Simulation summary

According to a hybrid's calculation of manganese's light (HSE06 ΔSCF on r2SCAN+U's structure, scaled to measurement), BaCa(CO3)2 (P321) has a photon energy of Mn(II) emission of 2.055 eV.
At the a hybrid's calculation of manganese's light (HSE06 ΔSCF on r2SCAN+U's structure, scaled to measurement) level, MgCaSi2O6 diopside shows a photon energy of Mn(II) emission of 1.81 eV.
According to a hybrid's calculation of manganese's light (HSE06 ΔSCF on r2SCAN+U's structure, scaled to measurement), ordered MgSe0.5S0.5 (R-3m, #166) has a photon energy of Mn(II) emission of 1.893 eV.
At the a hybrid's calculation of manganese's light (HSE06 ΔSCF on r2SCAN+U's structure, scaled to measurement) level, CaSr2F6 (P-3m1, #164) shows a photon energy of Mn(II) emission of 2.46 eV.